First-principles data

At the r2SCAN+U level, WSi$_{2}$O$_{6}$ (C2/c) shows an atomic volume of 12.0 Å^3/atom.
According to DFT-r2SCAN, ZrTi$_{2}$PdN (P4/mmm) has an atomic volume of 14.9 Å^3/atom.
At the DFT-PBEsol level, TaSiC$_{2}$ (P3m1) shows an atomic volume of 12.2 Å^3/atom.
According to r2SCAN+rVV10, La$_{5}$Sb$_{2}$As$_{2}$ (Cmce) has an atomic volume of 30.7 Å^3/atom.
According to r2SCAN+U, Mn$_{2}$CrV$_{3}$(PO$_{4}$)$_{6}$ (P1) has an atomic volume of 12.1 Å^3/atom.
At the DFT-r2SCAN level, Y$_{3}$Co$_{7}$Ga$_{2}$ (R-3m) shows an atomic volume of 15.1 Å^3/atom.
According to DFT (LDA), CS$_{2}$ (Cmce) (3 GPa) has an atomic volume of 17.9 Å^3/atom.
According to HSE06+D3, Tl2BaSe2 (R-3m) has an atomic volume of 32.1 Å^3/atom.
At the HSEsol level, TiCrSi$_{3}$C$_{5}$ (P3m1) shows an atomic volume of 10.9 Å^3/atom.
At the PET-OMAD-S (machine-learned potential) level, cubic double perovskite Sr$_{2}$AlNbO$_{6}$ (uniaxial strain ∥ [111]: +3.6%) shows an atomic volume of 11.9 Å^3/atom.
At the PET-OMat-S (machine-learned potential) level, TaNb4Ru5 (P2/m) shows an atomic volume of 16.1 Å^3/atom.
At the r2SCAN+rVV10 level, MgAuScSiS$_{4}$ (P2$_{1}$/c) shows an atomic volume of 20.1 Å^3/atom.
Experimentally, Ti2Co (Fd-3m) has a volume of 12.70 Å³/atom (diffraction). According to DFT-r2SCAN, Ti$_{2}$Co (Cmcm) has an atomic volume of 14.5 Å^3/atom.
At the DFT-r2SCAN level, Zr$_{2}$TcRh (Fm-3m) shows an atomic volume of 17.6 Å^3/atom.
At the DFT (LDA) level, TiRh2In (Fm-3m) shows an atomic volume of 14.9 Å^3/atom.
Measurements on NdPt2 (Fd-3m) find a volume of 18.98 Å³/atom (diffraction). According to PET-OMat (a learned potential that was trained on PBE), at its own relaxed structure and not DFT's, C15 NdPt$_{2}$ has an atomic volume of 19.8 Å^3/atom.
According to DFT-r2SCAN, Ba2CaAg2CuF14 (C2/c) has an atomic volume of 14.1 Å^3/atom.
At the PBEsol+D3(BJ) level, BeHgGeSe$_{4}$ (I-4) shows an atomic volume of 22.6 Å^3/atom.
When BiPO4 (P21/m) is measured, the volume is 13.44 Å³/atom (diffraction). At the DFT-HSE06 level, BiPO$_{4}$ (I4$_{1}$/a) shows an atomic volume of 11.7 Å^3/atom.
According to r2SCAN+rVV10, Ge$_{3}$SeS$_{5}$ (P31m) has an atomic volume of 20.4 Å^3/atom.
According to DFT-r2SCAN, CaY3Ag4 (P4/mmm) has an atomic volume of 24.1 Å^3/atom.
At the PET-OMat-S (machine-learned potential) level, SrLaPt$_{2}$Zn$_{2}$ (P-3m1) shows an atomic volume of 23.5 Å^3/atom.
According to rev-vdW-DF2, BaMgNF (P4/nmm) has an atomic volume of 17.6 Å^3/atom.
According to HISS, MgHg2BeTe4 (P-4m2) has an atomic volume of 30.9 Å^3/atom.